First-principles data

zinc-blende InAs (F-43m) | GFN1-xTB (tight binding) | mean atomic volume 28.2 Å³ per atom [measured: volume 27.79 Å³/atom (diffraction)]
YScGe (R3m) | r²SCAN | density 4.18 g/cm3 | energy relative to the most stable decomposition products 362 meV atom⁻¹ | cohesion energy 4.50 eV per atom | Fermi-level density of states 0.69 per eV per atom
InSiH2Cl (P21/m) | r2SCAN+rVV10 | density 2.81 g/cm3 | energy relative to the most stable decomposition products 52 meV atom⁻¹ | cohesion energy 3.04 eV per atom
KReCl6 (P42/m) | GGA-PBE | heat of formation -0.99 eV per atom
Ag2Se (I4132) | GGA-PBE | density 1.42 g/cm3 | energy relative to the most stable decomposition products 213 meV atom⁻¹ | cohesion energy 2.44 eV per atom [measured: Ag2Se (P212121): density 8 g/cm³, cohesive energy 2.91 eV per atom (heats of formation)]
NaInTe2 (I-42d) | a fit to the RPA's screening (on r2SCAN's bands) | screening wave vector 1.06 Å⁻¹
In2SnP2 (R3m) | r²SCAN | calculated bandgap energy 0.00 eV
ScGa2AlN4 (P-42m) | PET-OMat-S (machine-learned potential) | lowest optical phonon frequency at Γ (imaginary shown as negative) 180.0 1/cm | directionally averaged lattice thermal conductivity κ_L at 300 K 54.80 W m⁻¹ K⁻¹ | κ_L perpendicular to c at 300 K 57.55 W m⁻¹ K⁻¹ | κ_L along the c axis at 300 K 49.30 W m⁻¹ K⁻¹ | average κ_L at 300 K (isotopically pure) 56.68 W m⁻¹ K⁻¹
Mg7Ge4 (P-43m) | r²SCAN | transport spin polarization (negative if minority spins dominate) 0.0 % | minimum directional plasma frequency 3.46 eV | maximum directional plasma frequency ω_p,max 3.46 eV | ρλ product 19.5 10⁻¹⁶ Ω m² | ρ × λ (best axis) 19.5 10⁻¹⁶ Ω m² | resistivity–mean free path product along the least favorable axis 19.5 10⁻¹⁶ Ω m²
SrS (Fm-3m), fixed CaS cell | GGA-PBEsol | calculated E_g^dir 2.253 eV [measured: unstrained SrS (NaCl structure, Fm-3m): smallest direct gap 4.83 eV (2 K, at X)]
Heusler HfPd2Al | GGA-PBEsol | lattice parameter along the a axis 6.347 angstrom | density 10.87 g/cm3 | mean nearest-neighbor separation 2.748 angstrom [measured: a = 6.376 Å (polycrystal, powder XRD)]
Au (Fm-3m), at 3 GPa | MS2 | density of states N(E) averaged over approximately E_F ± 0.2 eV 0.277 states/eV per atom | average Fermi velocity 13.59 10⁵ m/s
Li3Sb (Fm-3m) | GGA-PBEsol | Voigt-Reuss-Hill Poisson ratio ν_VRH 0.178
famatinite Cu3SbS4 (I-42m) | GGA-PBE | density 4.58 g/cm3 | energy relative to the most stable decomposition products -6 meV atom⁻¹ | cohesion energy 3.42 eV per atom | Fermi-level density of states 0.29 per eV per atom [measured: density 4.57 g/cm³ (famatinite)]
D022 NbAl3 | PET-OMAD-S (machine-learned potential) | heat of formation -0.42 eV per atom
Np3Ru2Hg (P4/mmm) | GGA-PBE | heat of formation 0.07 eV per atom
TlV2O5 (P4/n) | r²SCAN | highest magnetic moment on any atom 0.60 μ_B | volume magnetization μ_0M 0.00 T | energy of the lowest non-ferromagnetic order relative to the ferromagnetic state -10 meV per magnetic atom
Zn3F7 (Cmmm), wavelength: 633, thickness: 10 | GGA-PBEsol | lowest plasma energy ħω_p over all polarisations 0.62 eV | width of the transparency window above the lowest plasmon 4.12 eV | 633 nm reflectivity 42 % | −ε_1/ε_2 at 633 nm 0.00 | lightness L* 55 | a* 19
HfWC2 (P63/mmc), spin-unpolarized | r²SCAN | density 14.35 g/cm3 | cohesion energy 8.00 eV per atom | Fermi-level density of states 0.03 per eV per atom
RbAgTe (P4/nmm) | a calculation of effective masses (r2SCAN on HSE06+D3's structure, without spin-orbit coupling) | direction-averaged hole mass 0.65 m_0 | conduction-band density of states effective mass 0.19 m_0 | electron effective mass in the lightest direction 0.19 m_0 | effective electron mass m_n* in the direction of largest mass 0.21 m_0 | energy of the next band above the CBM at the same k-point, relative to the CBM 0.40 eV | hole DOS mass 2.45 m_0
ordered Rb1.5Li1.5Sb (R-3m) | r2SCAN+rVV10 | magnetic moment 0.00 Bohr magnetons per atom
Ta3Sn (Pm-3n), Hf substituting for Ta, 16.7% Hf | GGA-PBEsol | lattice parameter along the a axis 5.301 angstrom | average nearest-neighbor distance at the 14-coordinate dopant site 3.086 angstrom | change in average atomic volume 2.153 %
HfTiC2 (P4/mmm) | GGA-PBE | lowest optical phonon frequency at Γ (imaginary shown as negative) 217.5 1/cm
ordered W0.5Mo0.5Te2 (P-6m2), substitutional In on the Mo site, 1/4 substitution | GGA-PBE (remark: doubtful) | total spin magnetic moment of the cell 0.333 μ_B | maximum spin magnetic moment on a single atom 0.164 μ_B
PbAl3Te4 (R-3m) | r2SCAN+rVV10 | density 5.00 g/cm3 | cohesion energy 3.43 eV per atom
MgHg3F6 (R32) | r2SCAN, static, by perturbation theory | powder-averaged static SHG coefficient 2.70 pm/V | maximum static SHG coefficient for parallel polarizations 3.91 pm/V
Na2LiRu2P2 (I4/mmm) | r²SCAN | modulus of rigidity 32 GPa | Young's modulus 76 GPa
ordered Ta0.25Nb0.75RuSb (P-43m) | GGA-PBEsol | polycrystalline P-wave velocity 5.400 km s⁻¹ | polycrystalline shear wave velocity 2.723 km s⁻¹ | Debye temperature from elastic constants 339.9 K
perovskite KTaO3, at 6 GPa | GGA-PBEsol | Voigt-Reuss-Hill Poisson ratio ν_VRH 0.252 | polycrystalline P-wave velocity 7.569 km s⁻¹ | polycrystalline shear wave velocity 4.356 km s⁻¹ | Debye temperature from elastic constants 622.9 K [measured: KTaO3 (Pm-3m) at ambient pressure: Poisson's ratio 0.27, Debye temperature 311 K (single crystal)]
cubic SrTiO3, at 5 GPa | GGA-PBEsol | average ε_∞ 6.315 | n_∞ (orientational average) 2.513 | refractive index difference n_e − n_o 0.000 [measured: SrTiO3 (Pm-3m) at ambient pressure: electronic permittivity 6.1 (refractive index squared), refractive index 2.49 (average index, visible); SrTiO3 (phase not stated) at ambient pressure: size of the birefringence 0.001 (single crystal, 99% 18O-substituted, ferroelectric, approximate low-temperature maximum, zero field, rotating analyzer)]
Sc2OsIr (Fm-3m) | r²SCAN | density 11.92 g/cm3 | cohesion energy 6.60 eV per atom | Fermi-level density of states 0.47 per eV per atom
CsTi2Bi2H (P4/mmm) | GGA-PBEsol | bulk resistivity at room temperature 24.5 uOhm cm